Calculated properties

1. Sc$_{6}$Mg$_{2}$C (Fm$\bar{3}$m): r2SCAN Curie temperature T$_{C}$ 1.4 K, magnetic ordering temperature in the mean-field approximation 8.8 K, paramagnetic Curie temperature θ$_{p}$ 6.2 K
2. Y2Rh5GeB2 (P4/mbm): r2SCAN ε″ (interband, 0.5 eV) 58, ε″ (interband, 0.75 eV) 48, ε″ (interband, 1 eV) 31, ε″ (interband, 1.25 eV) 24, ε″ (interband, 1.5 eV) 19, ε″ (interband, 2 eV) 18
3. Ni3GeS4 (C2), (111) surface, ending in 2 Ni over Ge: r2SCAN vacuum work function 4.69 eV
4. Cs$_{2}$SeCl$_{4}$ (I4/mmm): r2SCAN+rVV10 average Bader charge of Cs 0.87 e, average Bader charge of Se 0.59 e, average Bader charge of Cl -0.58 e
5. BaLaAuTe$_{3}$ (Pnma): r2SCAN+rVV10 number of electrons in occupied 5p states per Ba atom 6.0, occupied Ba 5p band centre relative to the VBM -13.28 eV, number of electrons in occupied 5d states per La atom 1.9, number of electrons in occupied 4f states per La atom 0.2, occupied La 4f band centre relative to the VBM -1.30 eV, number of electrons in occupied 5d states per Au atom 9.7
6. YZrCu (Cmcm): r2SCAN C44 42.1 GPa, C55 37.7 GPa, C66 37.2 GPa
7. BaAl2(CO3)2(OH)4·3H2O (P-1): r2SCAN+rVV10 compression modulus 48 GPa
8. HfSTe (P-3m1): r2SCAN+rVV10+SOC DOS near E$_{F}$ (about ±0.2 eV) 0.260 states/eV per atom
9. alpha-Cr, NM calculation: r2SCAN volume 11.3 A^3/atom; vs lab value: Cr (Im-3m): volume = 11.99 Å³/atom (diffraction)
10. Rb$_{2}$GdTbS$_{4}$ (P$\bar{3}$m1): r2SCAN+rVV10 (remark: 4f levels left out) hull distance 1 meV atom⁻¹, calculated density 4.67 g/cm^3, total magnetization excluding the 4f moments of terbium 0.00 μB per formula unit
11. Bi$_{2}$Ti$_{2}$O$_{7}$ (P3$_{1}$): r2SCAN calculated density 7.27 g/cm^3, E$_{hull}$ (compound itself excluded from the hull) 23 meV atom⁻¹, energy of cohesion 5.48 eV per atom
12. CaCu$_{3}$O$_{4}$ (Cmmm): MACE-MPA-0 (machine-learned potential) lowest ω$_{opt}$(Γ) (< 0 if imaginary) 95.44 cm^-1
13. CaCo$_{2}$Cl$_{6}$ (C2/m): r2SCAN+U+rVV10 shifted to the HSE06 gap long-wavelength limit of the optical refractive index n$_{∞}$ 1.71, ε$_{∞}$ 2.94, 589 nm refractive index 1.74, long-wavelength birefringence 0.017, birefringence Δn at 589 nm 0.020, ν$_{d}$ 36
14. NpTaO5 (C2/c): r2SCAN shifted to the HSE06 gap long-wavelength limit of the optical refractive index n$_{∞}$ 2.14, ε$_{∞}$ 4.57, 589 nm refractive index 2.20, long-wavelength birefringence 0.155, birefringence Δn at 589 nm 0.158, ν$_{d}$ 23
15. KAlSe$_{2}$ (C2): WC direction-averaged hole mass m$_{h}$ (harmonic mean) 1.780 m_e
16. La$_{2}$RuB$_{10}$ (Pbam): r2SCAN principal EFG component V$_{zz}$ at the La site 7.58 ×10²¹ V/m², asymmetry parameter η of the La EFG tensor 0.21, La quadrupolar coupling constant C$_{Q}$ (absolute value) 37.8 MHz, highest NQR transition frequency for La 8.05 MHz, principal EFG component V$_{zz}$ at the Ru site -4.37 ×10²¹ V/m², asymmetry parameter η of the Ru EFG tensor 0.32
17. Ag$_{2}$CuPdCl$_{6}$ (P1): r2SCAN+U+rVV10 volume 22.4 A^3/atom
18. Ba$_{2}$Pt$_{3}$AgGe$_{4}$ (P$\bar{4}$m2): r2SCAN (remark: metallic, and in good metals electrons carry most of the heat) ratio of bulk modulus to shear modulus 2.60, P-wave velocity V$_{P}$ 3.78 km/s, S-wave velocity V$_{S}$ 1.91 km/s, average sound velocity 2.14 km/s, T$_{D}$ 230 K, κ$_{ph}$,min 0.55 W/(m·K)
19. LuGa$_{2}$Al$_{2}$ (I4/mmm): SevenNet-l3i5 (machine-learned potential) formation enthalpy -0.31 eV per atom
20. RbFeO$_{2}$ (Cc), transition: Curie: HSE06 fit to orders MFA Curie temperature from a fit to magnetic orderings calculated with HSE06 1257 K, Curie-Weiss temperature from HSE06 energy mapping -1294 K, magnon band width W$_{mag}$ (HSE06 fit to spin configurations) 132 meV
21. MnIr3 (Pmmn): r2SCAN Fermi-level density of states 1.02 per eV per atom
22. beta-LaS$_{2}$: r2SCAN hull distance 0.0 meV atom⁻¹, energy of cohesion 5.43 eV per atom, calculated density 4.82 g/cm^3; vs lab value: LaS2 (cubic): density = 4.9 g/cm³ (theoretical density); LaS2 (phase not stated): cohesive energy = 5.4611 eV per atom
23. K$_{6}$PbSe$_{4}$ (P6$_{3}$mc): HSE06 calculated bandgap energy 2.44 eV
24. Li2CdAl (F-43m): r2SCAN formation enthalpy -0.23 eV per atom